DFT results

1. Cu₃Pd₃Se₈ [R3̄m]: r²SCAN g(EF) 0.60 per eV per atom
2. Ba₄AgInI₂ [P2/m]: HSE06 calculated energy band gap 0.00 eV
3. SrPd3As2 [C2/m]: r²SCAN volumetric mass density 8.18 g/cc, formation energy ΔEcp relative to the most competing phases -16 meV/atom, cohesive energy 4.09 eV per atom, density of states at the Fermi level 0.44 per eV per atom
4. In2GeTe4 [I-42m]: r2SCAN+rVV10 (remark: has imaginary modes; without LO-TO splitting) highest Γ-point phonon frequency 174 cm-1
5. In₂Te₂S [Imm2], (110) face: the study of adsorption in HSE06+D4 (starting from r2SCAN+rVV10's structures) energy of adsorption of oxygen from D4-corrected HSE06 1.92 eV, energy of adsorption of sulfur from D4-corrected HSE06 0.13 eV, E_ads(O) − E_ads(S) (HSE06+D4) 1.787 eV
6. Hg₂PdNpO₆ [C2/m]: r²SCAN me* along c 1.2 m0, effective mass of electrons along the crystallographic b axis 1.2 m0
7. BaAs₂O₆ [C2/c], Cr-on-As substitution, 4e position (0, 0.69, 0.25), grown under conditions most conducive to this defect: r2SCAN with HSE06 band edges formation energy at the VBM for charge state +1 -1.08 eV, formation energy at the VBM for charge state 0 0.61 eV, formation energy at the VBM for charge state -1 3.85 eV, formation energy at the VBM for charge state -2 7.69 eV, formation energy at the VBM for charge state -3 12.41 eV
8. CuCo(SO₄)₂ [P2₁/c]: r2SCAN+U elastic constant C44 45.3 GPa, elastic constant C55 39.9 GPa, elastic constant C66 48.4 GPa, elastic constant C15 -22.3 GPa, elastic constant C25 -5.7 GPa, elastic constant C35 -24.8 GPa
9. WFe₂Rh₅ [I4/mmm]: r²SCAN elastic constant C11 380 GPa, elastic constant C12 181 GPa, elastic constant C13 202 GPa, elastic constant C33 367 GPa, elastic constant C44 158 GPa, elastic constant C66 179 GPa
10. ScCmCl₆ [C2]: HSE06 calculated energy band gap 4.98 eV
11. AuAlTe2 [P42/m], Te vacancy: HSE06 (remark: further charges may be stable) (2+/0) CTL above the VBM 0.28 eV, (2+/0) CTL below the CBM 2.15 eV
12. tongbaite (Cr₃C₂): r²SCAN B0 240 GPa; vs experimental value: bulk modulus 292 GPa (powder, synchrotron XRD in a diamond anvil cell to 44.5 GPa)
13. C₂ClNO [P1̄], at 0.5 GPa: HSE06+D3 (remark: doubtful) hole effective mass (harmonic mean over directions) 4.849 m0
14. Ag3Al5 [Amm2]: AM05 electronic DOS in a window of about ±0.2 eV centered on the Fermi energy 0.334 states/eV per atom
15. Na₃TeF [Pm3̄m], under uniaxial strain of +1.2% in the [111] direction: GGA-PBEsol ε(0) 10.8
16. Ca3Pr3Si4 [Amm2]: r²SCAN plasma energy ħω_p (r2SCAN) 1.68 eV, ρ(300 K) for 8 nm × 8 nm wire from r2SCAN 109.3 μΩ·cm, phonon-limited resistivity at 77 K from the Ziman formula (r2SCAN) 20.20 μΩ·cm, electron transport lifetime τtr at room temperature (Drude model, r2SCAN) 14.1 fs, temperature coefficient of the phonon-limited resistivity at room temperature in r2SCAN 0.361 % per K, ratio of the largest to the smallest principal resistivity calculated with r2SCAN 5.93